Q: What does HSE06 give for ceria (CeO2) (space group Fm-3m) (temperature: 300)?
A: The lattice contribution to the thermal conductivity at 300 K, maximum over all directions (Boltzmann transport, HSE06) is 13.36 W/mK, the average lattice thermal conductivity without isotope scattering at 300 K from the Boltzmann transport equation using HSE06 is 13.38 W/mK, the τ_4ph⁻¹/τ_tot⁻¹ for heat-carrying phonons at T = 300 K (HSE06, Boltzmann equation) is 5.2 %, the phonon MFP at 50% of cumulative κ_L at 300 K from the HSE06 Boltzmann transport equation is 7.3 nm, the HSE06 lattice thermal conductivity in the a direction at 300 K from the phonon BTE is 13.36 W/mK and the lattice contribution to the thermal conductivity along b at 300 K (Boltzmann transport, HSE06 hybrid functional) is 13.36 W/mK.
In experiments on CeO2 (Fm-3m), the thermal conductivity is 12 W/(m K) (ceramic, 300 K).

Q: What does r2SCAN with spin–orbit coupling give for SmCuSn (space group P63mc) (remark: The undoped crystal's own electrons and holes change the coefficient by 10 μV/K or more up to 10²⁰ per cm³ at 300 K, up to 10²⁰ at 600 K and up to 10²¹ at 900 K, and the second set's often at heavier doping and lower temperature too. Those values, of which some even have their sign reversed, hang on the overlap, and on giving electrons and holes the same relaxation time. r2SCAN can close a real gap. In the DFT code and without spin-orbit coupling, HSE06 gives these bands no gap)?
A: The thermopower S (undoped, T = 300 K) is -18 uV/K, the thermopower S (undoped, T = 600 K) is -28 uV/K and the thermopower S (undoped, T = 900 K) is -33 uV/K.

Q: What does r2SCAN+U give for cubic CaBi4Cu3O12 (space group Im-3)?
A: The average Bader volume per Ca atom is 13.2 Å3, the average Bader volume per Bi atom is 14.7 Å3, the average Bader volume per Cu atom is 11.3 Å3 and the average Bader volume per O atom is 13.2 Å3.

Q: What does r2SCAN+rVV10 give for C2H8CdCl3N (space group P21/c)?
A: The average Bader volume per N atom is 10.3 Å3, the average Bader volume per H atom is 5.6 Å3, the average Bader volume per Cd atom is 15.9 Å3, the average Bader volume per C atom is 9.6 Å3 and the average Bader volume per Cl atom is 30.7 Å3.

Q: What does r2SCAN+U give for orthorhombic Cd(VO)2(PO4)2 (space group Fdd2)?
A: The volume scaling exponent of the magnetic moment is 0.32 and the bulk modulus −V(∂P/∂V) is 129 GPa.

Q: What does r2SCAN with HSE06 band edges give for a Zr_Y center in monoclinic YSc3O6 (space group P21/m) (in the growth environment that most promotes this defect) (remark: further charges may be stable)?
A: The formation energy at the VBM for charge state +1 is -3.34 eV, the formation energy at the VBM for charge state 0 is 0.38 eV and the formation energy at the VBM for charge state -1 is 5.39 eV.

Q: What does r2SCAN give for orthorhombic Sr3O2(SO4) (space group Cmc21)?
A: The m_h* along c is 0.78 mₑ.

Q: What does r2SCAN with HSE06 band edges give for F on O's site in Ca3Al3NbSi2O14 (space group P321) (site 2d at 1/3 2/3 0.78) (remark: further charges may be stable)?
A: The donor level (+/0) above E_v is 4.35 eV and the donor level (+/0) below E_c is 1.24 eV.

Task: estimate the r2SCAN result for orthorhombic ScIrPtZn (space group Pmmm).
Answer: lightness (L*) 80, a* coordinate in CIELAB color space 3, CIE b* 0.00 and CIELAB chroma 3

Task: estimate the r2SCAN+rVV10 result for β-InSe.
Answer: bulk elastic modulus 28 GPa
As measured, InSe (3-layer polytype, R3m) has a bulk modulus of 24 GPa (single crystal, single-crystal X-ray diffraction under pressure).

Task: estimate the r2SCAN result for a random alloy of Nb1.5Cr0.5AlC (space group P63/mmc).
Answer: mean nearest-neighbor Nb–C bond distance 2.17 Å and mean nearest-neighbor Cr–C bond distance 2.08 Å

Task: estimate the PET-OMAD-S (machine-learned potential) result for trigonal BaCaZn2Si2 (space group P-3m1).
Answer: enthalpy of formation -0.43 eV atom⁻¹

Q: What does r2SCAN give for Mg2Pd4AuBi (space group R-3m)?
A: The ε′(633 nm) is -5.2 and the imaginary part of the dielectric constant at a wavelength of 633 nm is 13.

Task: estimate the r2SCAN+rVV10 result for rhombohedral Tl2BiInI6 (space group R3).
Answer: Bader partial charge averaged over Tl sites 0.63 e, Bader partial charge averaged over Bi sites 1.16 e, Bader partial charge averaged over In sites 0.68 e and Bader partial charge averaged over I sites -0.52 e

Task: estimate the r2SCAN result for cubic NbFe4In (space group F-43m).
Answer: modulus of rigidity 86.6 GPa, E 219 GPa, Poisson's ratio σ 0.26, mass density 8.55 g/cc, bulk modulus −V(∂P/∂V) 154 GPa and A_U 0.19

Task: estimate the r2SCAN result for trigonal Sr2(CN2)F2 (space group P-3m1) (300 K).
Answer: cubic force at classical thermal amplitudes (% of harmonic) 18